First-principles data

Task: estimate the r2SCAN+rVV10 result for monoclinic NaTl$_5$I$_6$ (sodium thallium iodide) [C2/m, #12].
Answer: effective hole mass along a direction tilted 8° from the c axis 0.52 m_e, hole effective mass along b 0.85 m_e and m$_h$ at 8° to the (100) plane normal 1.2 m_e

Task: estimate the r2SCAN result for monoclinic Pu [P2$_1$/m, #11].
Answer: worst-axis resistivity scaling figure of merit ρ$_0$ × λ 23.3 ×10⁻¹⁶ Ω m²

Q: What does r2SCAN give for IrPt [R-3m]?
A: The B$_0$ is 316 GPa.
Measurements on Ir0.5Pt0.5 (fcc solid solution, Fm-3m) find a bulk modulus of 321 GPa (300 K, synchrotron XRD in diamond anvil cell).

Q: What does r2SCAN with HSE06's shift give for amorphous Ge36As22Te42 (remark: a learned potential made the glass)?
A: The refractive index at 1550 nm is 4.366.

Task: estimate the r2SCAN result for orthorhombic CoAsS [Pmn2$_1$, #31] (T = 600 K).
Answer: 50% thermal conductivity accumulation frequency 110 1/cm and 90% thermal conductivity accumulation frequency 213 1/cm

Q: What does rev-vdW-DF2 give for NaCl-type SrO (under uniaxial strain of -0.8% in the [111] direction)?
A: The atomic volume is 17.5 Å^3/atom.
Experimentally, unstrained SrO (Fm-3m) has a volume of 17.01 Å³/atom (diffraction).

Task: estimate the r2SCAN+rVV10 result for tetragonal SiTe$_2$ [I-42d, #122].
Answer: Si-projected mean phonon frequency 320 1/cm and Te-projected mean phonon frequency 96 1/cm

Q: What does r2SCAN give for triclinic Ba$_4$Bi$_2$O$_9$ (barium bismuth oxide) [P-1, #2]?
A: The oxygen 2p occupation number per atom is 5.2 and the occupied O 2p band centre relative to the VBM is -1.36 eV.

Task: estimate the r2SCAN+rVV10 result for a neutral Al vacancy in MgInAlSe4 [I-4] (Al-rich).
Answer: ΔE$_f$ without atomic relaxation 5.92 eV and change in net magnetic moment 1 μB

Q: What does MACE-MPA-0 (machine-learned potential) give for tetragonal TiAg$_2$Al$_5$ intermetallic [I4/mmm, #139] (at the lattice parameters of TiCo$_2$Al$_5$)?
A: The elastic stiffness coefficient c$_{44}$ is 113.8 GPa, the Poisson's ratio ν$_H$ in the Hill approximation is 0.337, the polycrystalline longitudinal sound velocity is 7.471 km s⁻¹, the polycrystalline transverse sound velocity is 3.706 km s⁻¹ and the elastic Debye temperature θ$_D$ is 516.6 K.

Q: What does r2SCAN+rVV10 give for CaAgScTe3 [C2/m]?
A: The bulk/shear modulus ratio is 2.20, the v$_l$ is 3.73 km s⁻¹, the shear wave velocity is 1.98 km s⁻¹, the average sound velocity is 2.22 km s⁻¹, the characteristic Debye temperature Θ is 217 K and the minimum lattice thermal conductivity κ$_{min}$ is 0.46 W/(m K).

Q: What does r2SCAN give for HfPdZn4 [P6/mmm]?
A: The Fermi-level DOS projected onto Hf 5d orbitals (per eV per Hf atom) is 0.74, the Fermi-level DOS projected onto Pd 4d orbitals (per eV per Pd atom) is 0.19 and the Fermi-level DOS projected onto Zn 3d orbitals (per eV per Zn atom) is 0.008.

Task: estimate the r2SCAN result for Ca2AgSn [P4/mmm].
Answer: unscreened Drude plasma energy 3.87 eV, lowest unscreened intraband plasma energy over electric-field directions 2.79 eV, ħω of the lowest plasmon 11.00 eV, −ε$_1$/ε$_2$ at 633 nm 0.47, solar absorptance α$_s$ (opaque) 40 % and VLT (10 nm film) 39 %

Task: estimate the HSE06 + SOC result for electrons in Cu2MgGeTe4 [I-42m].
Answer: thermopower S with 1e+18 carriers/cm³ at 300 K -414 μV K⁻¹, thermopower S with 1e+19 carriers/cm³ at 300 K -223 μV K⁻¹, thermopower S with 1e+20 carriers/cm³ at 300 K -79 μV K⁻¹ and thermopower S with 1e+21 carriers/cm³ at 300 K -33 μV K⁻¹

Task: estimate the Boltzmann equation in r2SCAN result for trigonal Ag$_2$InAlO$_4$ (silver indium aluminum oxide) [P-3m1, #164].
Answer: wave-like tunneling fraction of the lattice thermal conductivity at 300 K from the Boltzmann transport equation with r2SCAN 1.42 %, ratio of maximum to minimum directional lattice thermal conductivity at 300 K from the Boltzmann transport equation with the r2SCAN functional 1.25, r2SCAN BTE phonon thermal conductivity κ$_{ph}$ in the direction of poorest heat conduction at 300 K 14.38 W/(m K), average frequency-normalised phonon linewidth at 300 K (Boltzmann transport, r2SCAN) 1.95 %, lattice thermal conductivity (κ$_{xx}$ + κ$_{yy}$ + κ$_{zz}$)/3 at 300 K (r2SCAN, BTE) 15.59 W/(m K) and direction-averaged κ$_L$ (r2SCAN, 300 K, 50 nm grains) 8.2 W/(m K)

Q: What does r2SCAN give for tetragonal MgRh$_2$Ga$_4$ intermetallic [P4$_2$/mnm, #136]?
A: The Rh–Ga nearest-neighbor distance is 2.49 Å and the Mg–Rh nearest-neighbor distance is 2.79 Å.